First-principles data

Formula, Symmetry, Case, experimental value, Method, V/N [Å³/atom]
Al₅Ta₃, Cmmm, -, -, MS2, 16.0
Sc₂BiCs₃Te₆, C2/m, -, -, r²SCAN+rVV10, 37.2
Ce₃K₃GeS₈, R3̄m, -, -, r²SCAN+rVV10, 27.9
LiBiOSe, P4/nmm, -, -, r²SCAN+D3(BJ), 17.4
LiGeSbTe₃, P3m1, -, -, HSE06 hybrid DFT, 27.8
HoIn3, Pm-3m, -, volume 23.91 Å³/atom (diffraction), r2SCAN meta-GGA, 24.2
AuRbC₂, P4/mmm, -, -, DFT (PBEsol), 25.7
Mn3Al2Si3O12, Ia-3d, -, "volume 9.78 Å³/atom (156 K, diffraction)", r2SCAN meta-GGA, 9.8
SrBiAsO6, P312, -, -, BLYP, 15.4
RhRu₃Hf₄, I4/mmm, -, -, r2SCAN meta-GGA, 16.9
CuAs2O4, P42/mbc, -, volume 14.69 Å³/atom (diffraction), vdW-DF2, 16.9
Ga₄In₃P₃Sb₄, R3m, at 6 GPa, -, r2SCAN meta-GGA, 25.3
Sc2TiRu2, Cmmm, -, -, r2SCAN meta-GGA, 18.3
Nb₂Ti₆CN, Fm3̄m, -, -, vdW-DF3-opt2, 14.6
Ir₃Ge₂, Cmcm, -, -, r2SCAN meta-GGA, 14.9
W₃Si₄, I4mm, -, -, r2SCAN meta-GGA, 14.1
Bi₂Cs₃I₆Br₃, P3̄m1, -, -, r²SCAN+rVV10, 43.5
In₃TlBr₄, Cmmm, -, -, r²SCAN+rVV10, 35.4
Mn₃Ta₂Si, R3̄m, -, -, WC, 13.1
ZnS, P3m1, -1% biaxial strain in the (10-10) plane, "unstrained ZnS (4-layer polytype, P63mc): volume 19.81 Å³/atom (diffraction)", r2SCAN meta-GGA, 19.3
PdH₂I₄, P1̄, -, -, r²SCAN+rVV10, 30.2
ordered Ca₀.₂₅Ba₀.₇₅, Fm3̄m, -, -, r2SCAN meta-GGA, 58.8
Pd₃AsSe, C2/m, -, -, PET-OMAD-S (machine-learned potential), 17.5
CdAg₂GeS₄, I4̄, -, -, DFT (PBEsol), 22.3
CsAtF, I4/mmm, -, -, r²SCAN+rVV10, 34.6
Ti2AlN, P63/mmc, +2% uniaxial strain along [1-100], -, r2SCAN meta-GGA, 13.2
NbHfF₆, Fm3̄m, -, -, WC, 17.6
Mg2Sc3ZrON5, Pm, -, -, r2SCAN meta-GGA, 11.2
Ni₂BiTbO₆, R3, -, -, r²SCAN+U, 12.0
LaAcO₄, Cm, -, -, r2SCAN meta-GGA, 16.4
anti-NiAs-type NbN, -, -, volume 10.55 Å³/atom (diffraction), r2SCAN meta-GGA, 10.7
Ga₅InTe₃Se₃, Cm, +1% biaxial strain in the (001) plane, -, r²SCAN+D3(BJ), 29.1